{"formula": "AgCuSn2", "sg": "P-3m1, no. 164", "xc": "PBEsol", "cell volume per atom [Å^3/atom]": 20.3}
{"formula": "Cs2AlBS4", "sg": "Pmmn", "xc": "r2SCAN+rVV10", "cell volume per atom [Å^3/atom]": 27.8}
{"formula": "Ca2Bi", "sg": "I4/mmm", "xc": "r2SCAN+rVV10", "cell volume per atom [Å^3/atom]": 32.6, "experimental value": "volume = 30.71 Å³/atom (diffraction)"}
{"formula": "HfPd5", "sg": "Cmmm, no. 65", "xc": "r2SCAN", "cell volume per atom [Å^3/atom]": 15.6}
{"formula": "FeMn2O3", "sg": "C2/c, no. 15", "xc": "r2SCAN+U", "cell volume per atom [Å^3/atom]": 10.7}
{"formula": "BInN2", "sg": "P-4m2, no. 115", "case": "-1% biaxial strain in the (001) plane", "xc": "r2SCAN", "cell volume per atom [Å^3/atom]": 9.9}
{"formula": "beta-AgI", "sg": "P63mc, no. 186", "xc": "r2SCAN", "cell volume per atom [Å^3/atom]": 35.9, "experimental value": "volume = 34.03 Å³/atom (diffraction)"}
{"formula": "BHKO5P", "sg": "P1, no. 1", "xc": "r2SCAN", "cell volume per atom [Å^3/atom]": 11.2}